formula	symmetry	system	theory	result	experiment
Be2Hg2STe3	Pmm2	-2% biaxial strain in the (001) plane	HSE06	atomic volume 25 Å3/atom	-
β-TeO3	-	-	r2SCAN	atomic volume 12 Å3/atom	volume 11.27 Å³/atom (diffraction)
tetragonal MgAgGa14	P4/mmm	-	r2SCAN	unscreened intraband plasma energy 8.33 eV; lowest of the three principal unscreened plasma energies 7.63 eV; lowest bulk plasmon energy 13.63 eV; quasi-static Q_LSPR (−ε1/ε2) at 633 nm 2.7; solar absorptance of an opaque sample 9 %; daylight transmittance of a 10 nm film 9 %	-
monoclinic PbZnUO5	C2/c	-	r2SCAN	formation enthalpy -2.4 eV per atom	-
tetragonal Ta5AlSi2	I4/mcm	-	r2SCAN	N(EF) with SOC 0.15 per eV per atom; E_coh with spin-orbit coupling 6.91 eV per atom	-
rhombohedral K12BaY13SbS25	R3	-	HSE06	calculated energy gap including spin-orbit interaction 1.84 eV	-
L10 AuCu	P4/mmm	Si substituting for Au, 1 in 16	MACE-MPA-0 (machine-learned potential)	substitution energy E_sub 0.4 eV	-
trigonal LiMgSc5V2N8	P3m1	-	r2SCAN	formation enthalpy -1.7 eV per atom	-